Compound & Symmetry & experimental value & Theory & Volume [A^3/atom] \\
\hline
delta′-dititanium nitride & - & volume 12.58 Å³/atom (diffraction) & DFT (r2SCAN) & 12.6 \\
LiK$_2$BiCl$_6$ & #146 & - & hybrid DFT (HSE06) & 28.4 \\
FrMnSb & #129 & - & SOGGA & 32.4 \\
KLi$_6$IrO$_6$ & #166 & - & DFT (r2SCAN) & 9.8 \\